Compound; Symmetry; System; lab value; Method; Remark; Cell volume per atom [Å³/atom]
C6H12Cl2MnN4O2; P21/c, monoclinic; -; volume 10.96 Å³/atom (100 K, diffraction); r2SCAN+rVV10; -; 11
As4 Be1 Hg1 Si2; I-4, tetragonal; -; -; r²SCAN; -; 21
ZrCoGe; Pnma; -; -; r²SCAN; -; 15
H1 Rb1 S1; P21/m, monoclinic; +0.75% biaxial strain parallel to (010); -; r²SCAN; -; 27
Cl12 Rb1 V3; P-3, trigonal; -; -; r2SCAN+U+rVV10; -; 31
Ir1 Na1 O6 Rb3; R-3c, rhombohedral; -; -; r²SCAN; -; 17
Ir1 Pt2 V1; P4/mmm, tetragonal; -; -; r²SCAN; -; 14
TlIF4; C2/c; -; -; r²SCAN; -; 22
Ge2 Mo1; P6222, hexagonal; -; Ge2 Mo1 (Pnma): volume 15.65 Å³/atom (diffraction); GGA-PBEsol; -; 15
Co2 Np1 Si2; I4/mmm, tetragonal; -; -; r²SCAN; not the ground state; 15
Cu3CS4; I-42m; -0.5% uniaxial strain along [001]; -; HISS; -; 15
Ag1 Al1 Cd2 S4; P-6m2, hexagonal; -; -; r²SCAN; -; 22
Cs3 F6 Tb1; Fm-3m, cubic; -; volume 23.53 Å³/atom (diffraction); r²SCAN; -; 25
C15H14N4O4; P-1, triclinic; -; -; r2SCAN+rVV10; -; 9
F3 In1; R-3c, rhombohedral; -; volume 15.19 Å³/atom (diffraction); MACE-MPA-0+D3(BJ) (machine-learned potential); -; 15
Co1 Ni3 Sn1 Y1; P2/m, monoclinic; -; -; PET-OMat-S (machine-learned potential); -; 15